HSE06 gives Na2H2P2O7 (space group Fddd) a calculated energy band gap of 7.2 eV. HSE06 predicts that Na2ScCrSe4 (space group P2/m, monoclinic) (spins up-up-down) has a calculated energy band gap of 1.6 eV. r2SCAN gives BaAuIn2Sn (space group Imm2, orthorhombic) a calculated energy band gap of 0.0 eV. HSE06 predicts that KPbAlCl6 (space group P312, trigonal) has a calculated energy band gap of 5.0 eV. HSE06 gives Hf2TaSe3Te3 (space group P3m1, trigonal) a calculated energy band gap of 0.0 eV. HSE06 gives PZT 75/25 (space group P1, triclinic) a calculated energy band gap of 4.0 eV. HSE06 gives AgCrP2O7 (space group P2_1/c, monoclinic) a calculated energy band gap of 4.7 eV. r2SCAN gives NbCo2Al3 (space group P4/mmm, tetragonal) a calculated energy band gap of 0.0 eV. HSE06 gives Sc4CSeS2 (space group P-1, triclinic) (+1.2% biaxial strain in the (001) plane) a calculated energy band gap of 0.0 eV. HSE06 gives GaAlB2N4 (space group Amm2, orthorhombic) (-2.25% biaxial strain in the (001) plane) a calculated energy band gap of 4.2 eV. r2SCAN predicts that KIr4GaAl2Ge (space group P4/nmm, tetragonal) has a calculated energy band gap of 0.0 eV. HSE06 gives Bi(SH)S (space group Pnma, orthorhombic) a calculated energy band gap of 2.5 eV. r²SCAN+SOC predicts that AuCuZn2 (space group Pmmn, orthorhombic) (-2.4% biaxial strain in the (001) plane, other dimensions held) has a calculated energy band gap of 0.0 eV. HSE06 gives ZnTiV2O8 (space group C2/m, monoclinic) a calculated energy band gap of 3.7 eV. HSE06 predicts that C6H3KN2O4 (space group Cc, monoclinic) has a calculated energy band gap of 3.9 eV. DD-r²SCANH with spin-orbit coupling gives LiGaTi2O6 (space group Cm, monoclinic) a calculated energy band gap of 4.7 eV. r2SCAN predicts that Sr3TiO5 (space group P4/mmm, tetragonal) (no spin) has a calculated energy band gap of 2.5 eV. r²SCAN+rVV10 predicts that FeTa2Se6 (space group C2/m, monoclinic) has a calculated energy band gap of 0.0 eV. r2SCAN predicts that MoPt2Ag (space group P4/mmm) has a calculated energy band gap of 0.0 eV. HSE06 predicts that gamma-nitrogen (N) has a calculated energy band gap of 9.2 eV. Experimentally, N2 (Pa-3) has an optical gap of 8.5 eV (film, 6 K, VUV absorption). r²SCAN+D3(BJ) predicts that Cd5HgS4Se2 (space group C2, monoclinic) has a calculated energy band gap of 1.2 eV. HSE06 predicts that Be4Si3P2Se3 (space group P-4m2, tetragonal) has a calculated energy band gap of 1.5 eV. HSE06 predicts that MgNi4As2 (space group P42/mnm) has a calculated energy band gap of 0.0 eV. LDA gives titanium dichloride (space group Fmm2, orthorhombic) a calculated energy band gap of 0.7 eV.